Experimental results

| formula | unit-cell volume, lab-measured |
|---|---|
| VCoSb (F-43m, 12 atoms per cell, polycrystal, 93.01% dense, X-ray diffraction) | 192.3 Å³, or 16.02 Å³ per atom |
| TbAsO4 (I41/amd, Z = 4, diffraction) | 319.8 Å³, or 13.33 Å³ per atom |
| Ti4Cu2O (E9_3, Fd-3m, Z = 16) | 1509 Å³, or 13.47 Å³ per atom |
| ThFe2Ge2 (ThCr2Si2 type, I4/mmm, Z = 2) | 171.7 Å³, or 17.17 Å³ per atom |